Calculated properties

## monoclinic GeSe₂O₆ (P2₁/c)
HSE06 results
calculated VBM–CBM gap: 5.83 eV
experiment: band gap = 5.27 eV (powder, optical diffuse reflectance)

## tetragonal SnCs₂Cl₄I₂ (I4/mmm)
DD-r2SCANH results
calculated VBM–CBM gap: 3.50 eV

## trigonal zinc telluride (P3̄m1)
HSE06 results
calculated VBM–CBM gap: 1.75 eV
experiment: ZnTe (zinc blende, F-43m): band gap = 2.25 eV

## rhombohedral AlInZn₂ (R3̄m)
r2SCAN results
calculated VBM–CBM gap: 0.00 eV